First-principles data

In4AsP3 in Amm2 | HSE06 hybrid DFT | high-frequency dielectric constant 9.61 | RI 3.10 | double refraction 0.003 | below-gap reflectance 0.262 | electronic dipole polarizability 37.0 Å³ per formula unit
tetragonal AlZnPdRh in P4mm, tetragonal, P = 6 GPa | MACE-MPA-0 (machine-learned potential) | wavenumber of the lowest-lying optical phonon at the Brillouin zone centre (negative if imaginary) 120.1 cm^-1
orthorhombic Ni₃K₂S₄ in Fddd, orthorhombic, calculated at 300 K | r2SCAN meta-GGA | a-axis lattice thermal conductivity of a single 100 nm grain 2.7 W m-1 K-1 | lattice thermal conductivity along the b axis within a single 100 nm grain 2.9 W m-1 K-1 | lattice contribution to the thermal conductivity along c within one grain of size 100 nm 0.34 W m-1 K-1
monoclinic C₆H₆N₂OS₂ in P2₁, monoclinic | rVV10 | E_f -0.1 eV atom⁻¹
trigonal Sn₂Mg₂CaBa in P-3m1, trigonal | r2SCAN meta-GGA | unscreened Drude plasma energy 1.86 eV | lowest plasmon energy 11.05 eV | fraction of incident sunlight absorbed by an opaque specimen 54 % | daylight transmission at 10 nm thickness 22 % | hyperbolic window width 0.00 eV | interband ε2 averaged over 800–2500 nm 7.4
monoclinic C₃H₈S₂ in P2₁/c, monoclinic | HSE06 hybrid DFT | theoretical band gap 5.2 eV
orthorhombic PdErSi in Pmmn, orthorhombic | r2SCAN meta-GGA | Er 5d contribution to N(EF) in states per eV per Er atom 0.34 | Pd 4d contribution to N(EF) in states per eV per Pd atom 0.15 | Si 3p contribution to N(EF) in states per eV per Si atom 0.27
monoclinic Mo₂GdFrO₈ in P2/c, monoclinic | r²SCAN+U | E_f -2.5 eV atom⁻¹
orthorhombic Be₃S₂H₂Se₂ in Fdd2, orthorhombic | r²SCAN+rVV10 | E_f -0.7 eV atom⁻¹
Ruddlesden-Popper Al₂Sm₂SrO₇ | r2SCAN meta-GGA | high-frequency edge of the phonon DOS 798 cm^-1 | highest longitudinal-optic mode frequency at the Brillouin zone centre 776 cm^-1 | average phonon frequency 364 cm^-1 | Debye temperature θD from the average phonon frequency 698 K | largest gap in the phonon spectrum 0 cm^-1 | zero-point energy (ZPE) 67.7 meV atom⁻¹; vs experiment: Al2Sm2SrO7 (alloy, I4/mmm): Debye temperature = 598 K (94.8% dense, from elastic constants, from ultrasonic sound velocities)
monoclinic CoYB₅O₁₀ in P2₁/c, monoclinic | r²SCAN+U | formation energy relative to the convex hull 0.0 meV atom⁻¹ | D_calc 3.96 g/cm^3
fcc Cu | r2SCAN meta-GGA | weighted surface energy γ̄ (Wulff shape) 1.69 J/m² | fraction of the Wulff shape covered by the predominant {hkl} family 52 % | Wulff shape flatness 1 | elongation of the equilibrium crystal habit 1 | equilibrium morphology sphericity 0.95 | formation energy of a 5 nm nanoparticle 0.152 eV atom⁻¹; vs experiment: mean surface energy = 1.65 J/m² (solid-vapour)
monoclinic Ge₂TeS in P2₁/m, monoclinic | HSE06 hybrid DFT | theoretical band gap 0.9 eV
orthorhombic MnLa₂N₃ in Immm, orthorhombic | r2SCAN meta-GGA | E_f -1.3 eV atom⁻¹
monoclinic CuFeSb₄ in P2/m, monoclinic | r2SCAN meta-GGA | mean net atomic charge of Fe from Bader analysis 0.06 e | mean net atomic charge of Cu from Bader analysis -0.11 e | mean net atomic charge of Sb from Bader analysis 0.01 e
HfTi2Ru in P4/mmm | r2SCAN meta-GGA | interband ε2 averaged over 800–2500 nm 34
tetragonal NbBaO₂N in P4mm, tetragonal, calculated at 600 K | r2SCAN meta-GGA | a-axis lattice thermal conductivity 5.6 W m-1 K-1 | lattice thermal conductivity along [010] 5.6 W m-1 K-1 | c-axis phonon thermal conductivity kph 4.0 W m-1 K-1
tetragonal U₂BaRb₂O₇ in I4/mmm, tetragonal | HSE06 hybrid DFT | theoretical minimum direct band gap 3.78 eV
rhombohedral Mo₃V₃Ge₂ in R32, rhombohedral | r2SCAN meta-GGA | E_f -0.4 eV atom⁻¹
PbSb2O6-type CaSb2O6 in P-31m, at 300 K | r2SCAN meta-GGA | median mean free path (MFP) of heat-conducting phonons 45 nm | median phonon group velocity (heat-carrying modes) 3.0 km s⁻¹ | median phonon lifetime (heat-carrying modes) 14 ps
monoclinic Al₂Au₃Pd₂ in C2/m, monoclinic | r2SCAN meta-GGA | ⟨V_Bader⟩(Pd) 19.1 Å3 | ⟨V_Bader⟩(Au) 19.7 Å3 | ⟨V_Bader⟩(Al) 6.6 Å3
monoclinic V₆C₃N₂ in C2/m, monoclinic, lattice fixed to that of Ti₆C₃N₂ | GGA-PBEsol | density of states within about 0.4 eV of the Fermi energy 0.688 states/eV per atom
LaCoNi4 in Cmmm, j: 1.25, double counting: fixed, bands: r2scan, kelvin: 600 | r²SCAN+DMFT at 600 K with J = 1.25 eV and a fixed double counting, paramagnetic, with an assumed rate for phonons | ρ (paramagnetic, DMFT, T = 600 K) 79.6 μΩ-cm
orthorhombic PtIrNbTa in Pmmm, orthorhombic | r2SCAN meta-GGA | interband ε2 averaged over 800–2500 nm 16